Q: What does PBEsol give for Ti4NiPd (P4/mmm)?
A: The volume is 14.8 Å³/atom.

Task: estimate the r2SCAN+rVV10 result for CsI3 (caesium triiodide) (Pnma).
Answer: volume 46.4 Å³/atom
In experiments on it, the volume is 47.45 Å³/atom (diffraction).

Task: estimate the r2SCAN result for WRhPt2 (I-4m2).
Answer: volume 14.8 Å³/atom

Q: What does PBEsol give for Ti2Pd (P4/nmm)?
A: The volume is 15.8 Å³/atom.
In experiments on Ti2Pd (I4/mmm), the volume is 16.00 Å³/atom (diffraction).

Q: What does r2SCAN+rVV10 give for GdScCCl2 (P3m1)?
A: The volume is 20.2 Å³/atom.

Q: What does r2SCAN+rVV10 give for PdIn6Sb2 (P-62m)?
A: The volume is 25.0 Å³/atom.

Task: estimate the PBEsol result for Al5N2P2Sb (R3m) (uniaxial strain ∥ [11-20]: +0.75%).
Answer: volume 17.2 Å³/atom

Q: What does PBEsol give for BaPd2Al3 (P6/mmm)?
A: The volume is 19.6 Å³/atom.

Q: What does r2SCAN give for ScZn2SbO6 (R3) (+1.2% uniaxial strain along [0001])?
A: The volume is 11.2 Å³/atom.

Q: What does HISS+SOC give for stannite CZGeSe (uniaxial strain ∥ [110]: +2%)?
A: The volume is 22.0 Å³/atom.
In experiments on unstrained Cu2ZnGeSe4 (I-42m), the volume is 21.73 Å³/atom (diffraction).

Q: What does MACE-MPA-0 (machine-learned potential) give for Zr4N2O5 (I4cm)?
A: The volume is 12.3 Å³/atom.

Q: What does r2SCAN give for Zr2CAs (P6_3/mmc)?
A: The volume is 16.5 Å³/atom.

Task: estimate the r2SCAN+U result for BaSrCoO4 (P2_1/m).
Answer: volume 16.8 Å³/atom

Q: What does PBEsol give for AlS (aluminium monosulfide) (Pnnm)?
A: The volume is 22.6 Å³/atom.

Q: What does r2SCAN+rVV10 give for ZnHPO4·H2O (P1)?
A: The volume is 9.0 Å³/atom.

Q: What does PBEsol give for Ru3CoNiAl5 (P4mm)?
A: The volume is 12.6 Å³/atom.